Computed values

## ordered CaSn₀.₇₅Ge₀.₂₅N₂ [#166], temperature: 300 K
DFT (r2SCAN) results
phonon thermal conductivity: 3.7 W m-1 K-1
isotopically pure κ_ph: 3.8 W m-1 K-1
polycrystalline lattice thermal conductivity (100 nm grain size): 3.0 W m-1 K-1
lattice contribution to the thermal diffusivity: 1.4 mm²/s
volumetric heat capacity at constant volume: 2.60 MJ/(m³ K)
heat-capacity-weighted anharmonic linewidth-to-frequency ratio in percent: 4.7

## ThSrP₂S₈ [#135], temperature: 600 K
r2SCAN+rVV10 results
phonon thermal conductivity: 0.94 W m-1 K-1
isotopically pure κ_ph: 0.94 W m-1 K-1
polycrystalline lattice thermal conductivity (100 nm grain size): 0.69 W m-1 K-1
lattice contribution to the thermal diffusivity: 0.58 mm²/s
volumetric heat capacity at constant volume: 1.61 MJ/(m³ K)
heat-capacity-weighted anharmonic linewidth-to-frequency ratio in percent: 4.7

## SrCrF4 [I4/mcm], at 600 K
r2SCAN+U results
phonon thermal conductivity: 1.9 W m-1 K-1
isotopically pure κ_ph: 1.9 W m-1 K-1
polycrystalline lattice thermal conductivity (100 nm grain size): 1.6 W m-1 K-1
lattice contribution to the thermal diffusivity: 0.71 mm²/s
volumetric heat capacity at constant volume: 2.72 MJ/(m³ K)
heat-capacity-weighted anharmonic linewidth-to-frequency ratio in percent: 7.7

## Sr7CaPt2O12 [R32], at 300 K
DFT (r2SCAN) results
phonon thermal conductivity: 4.0 W m-1 K-1
isotopically pure κ_ph: 4.0 W m-1 K-1
polycrystalline lattice thermal conductivity (100 nm grain size): 2.9 W m-1 K-1
lattice contribution to the thermal diffusivity: 1.7 mm²/s
volumetric heat capacity at constant volume: 2.37 MJ/(m³ K)
heat-capacity-weighted anharmonic linewidth-to-frequency ratio in percent: 1.8

## A-type Gd₂O₃, temperature: 300 K
DFT (r2SCAN) results
phonon thermal conductivity: 5.0 W m-1 K-1
isotopically pure κ_ph: 5.0 W m-1 K-1
polycrystalline lattice thermal conductivity (100 nm grain size): 3.8 W m-1 K-1
lattice contribution to the thermal diffusivity: 2.1 mm²/s
volumetric heat capacity at constant volume: 2.43 MJ/(m³ K)
heat-capacity-weighted anharmonic linewidth-to-frequency ratio in percent: 3.2
expt.: Gd2O3 (Ia-3): thermal conductivity = 0.1 W/(cm K)

## RbAsO₂ [#57], temperature: 300 K
DFT (r2SCAN) results
lattice thermal conductivity (κ_l) along [100]: 0.77 W m-1 K-1
lattice thermal conductivity κ_l in the b direction: 1.4 W m-1 K-1
c-axis phonon thermal conductivity k_ph: 4.8 W m-1 K-1

## Al₂MgTeS₆ [#15], temperature: 600 K
DFT (r2SCAN) results
phonon thermal conductivity: 1.6 W m-1 K-1
isotopically pure κ_ph: 1.6 W m-1 K-1
polycrystalline lattice thermal conductivity (100 nm grain size): 1.2 W m-1 K-1
lattice contribution to the thermal diffusivity: 0.84 mm²/s
volumetric heat capacity at constant volume: 1.85 MJ/(m³ K)
heat-capacity-weighted anharmonic linewidth-to-frequency ratio in percent: 4.5

## CaAlSiO₅H [#19], temperature: 600 K
DFT (r2SCAN) results
lattice thermal conductivity (κ_l) along [100]: 4.3 W m-1 K-1
lattice thermal conductivity κ_l in the b direction: 3.6 W m-1 K-1
c-axis phonon thermal conductivity k_ph: 5.0 W m-1 K-1

## ordered Cd₀.₅Zn₀.₅Te [#122], temperature: 300 K
r2SCAN+rVV10 results
lattice thermal conductivity (κ_l) along [100]: 5.5 W m-1 K-1
lattice thermal conductivity κ_l in the b direction: 5.5 W m-1 K-1
c-axis phonon thermal conductivity k_ph: 5.0 W m-1 K-1
expt.: Cd0.5Zn0.5Te (alloy, F-43m): thermal conductivity = 2.473 W/(m K) (295 K, photopyroelectric diffusivity and effusivity)

## CmTeCl [#129], temperature: 300 K
r2SCAN+rVV10 results
lattice thermal conductivity (κ_l) along [100]: 3.9 W m-1 K-1
lattice thermal conductivity κ_l in the b direction: 3.9 W m-1 K-1
c-axis phonon thermal conductivity k_ph: 2.5 W m-1 K-1

## spinel In₂CdO₄ [#227], temperature: 600 K
DFT (r2SCAN) results
phonon thermal conductivity: 7.5 W m-1 K-1
isotopically pure κ_ph: 7.6 W m-1 K-1
polycrystalline lattice thermal conductivity (100 nm grain size): 4.2 W m-1 K-1
lattice contribution to the thermal diffusivity: 2.7 mm²/s
volumetric heat capacity at constant volume: 2.81 MJ/(m³ K)
heat-capacity-weighted anharmonic linewidth-to-frequency ratio in percent: 3.3

## RbInSe₂O₈ [#148], temperature: 300 K
DFT (r2SCAN) results
c-axis phonon thermal conductivity k_ph: 0.66 W m-1 K-1

## ordered W₀.₅Mo₀.₅TeSe [#187], temperature: 600 K
r2SCAN+rVV10 results
lattice thermal conductivity (κ_l) along [100]: 16 W m-1 K-1
lattice thermal conductivity κ_l in the b direction: 16 W m-1 K-1
c-axis phonon thermal conductivity k_ph: 0.84 W m-1 K-1

## ZnSi₆₄ [#215], temperature: 300 K
DFT (r2SCAN) results
phonon thermal conductivity: 31 W m-1 K-1
isotopically pure κ_ph: 32 W m-1 K-1
polycrystalline lattice thermal conductivity (100 nm grain size): 13 W m-1 K-1
lattice contribution to the thermal diffusivity: 19 mm²/s
volumetric heat capacity at constant volume: 1.66 MJ/(m³ K)
heat-capacity-weighted anharmonic linewidth-to-frequency ratio in percent: 0.41

## PtAsS₄ [#12], temperature: 600 K
r2SCAN+rVV10 results
remark: metallic, and in good metals electrons carry most of the heat; the lattice part leaves out scattering by electrons, so may be too high
phonon thermal conductivity: 3.5 W m-1 K-1
isotopically pure κ_ph: 3.5 W m-1 K-1
polycrystalline lattice thermal conductivity (100 nm grain size): 2.9 W m-1 K-1
lattice contribution to the thermal diffusivity: 1.7 mm²/s
volumetric heat capacity at constant volume: 2.03 MJ/(m³ K)
heat-capacity-weighted anharmonic linewidth-to-frequency ratio in percent: 5.0

## InPd₂Ti₂Sb [#122], temperature: 300 K
DFT (r2SCAN) results
lattice thermal conductivity (κ_l) along [100]: 12 W m-1 K-1
lattice thermal conductivity κ_l in the b direction: 12 W m-1 K-1
c-axis phonon thermal conductivity k_ph: 12 W m-1 K-1

## monoclinic V₂MnO₆, temperature: 600 K
r2SCAN+U results
phonon thermal conductivity: 2.6 W m-1 K-1
isotopically pure κ_ph: 2.6 W m-1 K-1
polycrystalline lattice thermal conductivity (100 nm grain size): 2.5 W m-1 K-1
lattice contribution to the thermal diffusivity: 0.78 mm²/s
volumetric heat capacity at constant volume: 3.34 MJ/(m³ K)
heat-capacity-weighted anharmonic linewidth-to-frequency ratio in percent: 7.2

## Ga3AlO6 [P-1], at 600 K
DFT (r2SCAN) results
lattice thermal conductivity (κ_l) along [100]: 8.2 W m-1 K-1
lattice thermal conductivity κ_l in the b direction: 6.4 W m-1 K-1
c-axis phonon thermal conductivity k_ph: 7.8 W m-1 K-1

## tellurite (TeO₂), temperature: 600 K
r2SCAN+rVV10 results
phonon thermal conductivity: 2.1 W m-1 K-1
isotopically pure κ_ph: 2.1 W m-1 K-1
polycrystalline lattice thermal conductivity (100 nm grain size): 1.9 W m-1 K-1
lattice contribution to the thermal diffusivity: 0.84 mm²/s
volumetric heat capacity at constant volume: 2.54 MJ/(m³ K)
heat-capacity-weighted anharmonic linewidth-to-frequency ratio in percent: 5.3

## CdS [Pmmn], at 300 K
r2SCAN+rVV10 results
lattice thermal conductivity (κ_l) along [100]: 3.3 W m-1 K-1
lattice thermal conductivity κ_l in the b direction: 1.9 W m-1 K-1
c-axis phonon thermal conductivity k_ph: 1.4 W m-1 K-1
expt.: CdS (P63mc): thermal conductivity = 20 W/(m K) (along c, 300 K); CdS (greenockite, P63mc): thermal conductivity = 14 W/(m K) (in the basal plane)

## GaCu₂Ba₂F₁₂ [#2], temperature: 300 K
DFT (r2SCAN) results
phonon thermal conductivity: 1.7 W m-1 K-1
isotopically pure κ_ph: 1.8 W m-1 K-1
polycrystalline lattice thermal conductivity (100 nm grain size): 1.5 W m-1 K-1
lattice contribution to the thermal diffusivity: 0.64 mm²/s
volumetric heat capacity at constant volume: 2.72 MJ/(m³ K)
heat-capacity-weighted anharmonic linewidth-to-frequency ratio in percent: 3.8

## lead-tin yellow type I (SnPb₂O₄) [#135], temperature: 300 K
DFT (r2SCAN) results
phonon thermal conductivity: 3.3 W m-1 K-1
isotopically pure κ_ph: 3.3 W m-1 K-1
polycrystalline lattice thermal conductivity (100 nm grain size): 2.2 W m-1 K-1
lattice contribution to the thermal diffusivity: 1.7 mm²/s
volumetric heat capacity at constant volume: 1.94 MJ/(m³ K)
heat-capacity-weighted anharmonic linewidth-to-frequency ratio in percent: 2.4

## IrSm₂K₂O₇ [#167], temperature: 600 K
DFT (r2SCAN) results
phonon thermal conductivity: 1.5 W m-1 K-1
isotopically pure κ_ph: 1.5 W m-1 K-1
polycrystalline lattice thermal conductivity (100 nm grain size): 1.3 W m-1 K-1
lattice contribution to the thermal diffusivity: 0.57 mm²/s
volumetric heat capacity at constant volume: 2.71 MJ/(m³ K)
heat-capacity-weighted anharmonic linewidth-to-frequency ratio in percent: 7.7

## ZnSb₂O₆ [#136], temperature: 300 K
DFT (r2SCAN) results
phonon thermal conductivity: 19 W m-1 K-1
isotopically pure κ_ph: 20 W m-1 K-1
polycrystalline lattice thermal conductivity (100 nm grain size): 11 W m-1 K-1
lattice contribution to the thermal diffusivity: 7.1 mm²/s
volumetric heat capacity at constant volume: 2.70 MJ/(m³ K)
heat-capacity-weighted anharmonic linewidth-to-frequency ratio in percent: 1.1

## hübnerite (WMnO₄), temperature: 300 K
r2SCAN+U results
phonon thermal conductivity: 5.4 W m-1 K-1
isotopically pure κ_ph: 5.5 W m-1 K-1
polycrystalline lattice thermal conductivity (100 nm grain size): 4.1 W m-1 K-1
lattice contribution to the thermal diffusivity: 2.0 mm²/s
volumetric heat capacity at constant volume: 2.68 MJ/(m³ K)
heat-capacity-weighted anharmonic linewidth-to-frequency ratio in percent: 1.9

## Lu4Zr3O12 [P-1], at 300 K
DFT (r2SCAN) results
lattice thermal conductivity (κ_l) along [100]: 4.7 W m-1 K-1
lattice thermal conductivity κ_l in the b direction: 5.4 W m-1 K-1
c-axis phonon thermal conductivity k_ph: 4.4 W m-1 K-1

## MgBaSi [#62], temperature: 600 K
DFT (r2SCAN) results
lattice thermal conductivity (κ_l) along [100]: 1.2 W m-1 K-1
lattice thermal conductivity κ_l in the b direction: 1.5 W m-1 K-1
c-axis phonon thermal conductivity k_ph: 0.82 W m-1 K-1

## MnP₂O₇ [#4], temperature: 300 K
r2SCAN+U results
phonon thermal conductivity: 5.2 W m-1 K-1
isotopically pure κ_ph: 5.2 W m-1 K-1
polycrystalline lattice thermal conductivity (100 nm grain size): 3.7 W m-1 K-1
lattice contribution to the thermal diffusivity: 2.4 mm²/s
volumetric heat capacity at constant volume: 2.15 MJ/(m³ K)
heat-capacity-weighted anharmonic linewidth-to-frequency ratio in percent: 1.4

## K2MoO2(P2O7) [C2/c], at 300 K
DFT (r2SCAN) results
phonon thermal conductivity: 0.80 W m-1 K-1
isotopically pure κ_ph: 0.80 W m-1 K-1
polycrystalline lattice thermal conductivity (100 nm grain size): 0.75 W m-1 K-1
lattice contribution to the thermal diffusivity: 0.42 mm²/s
volumetric heat capacity at constant volume: 1.90 MJ/(m³ K)
heat-capacity-weighted anharmonic linewidth-to-frequency ratio in percent: 4.4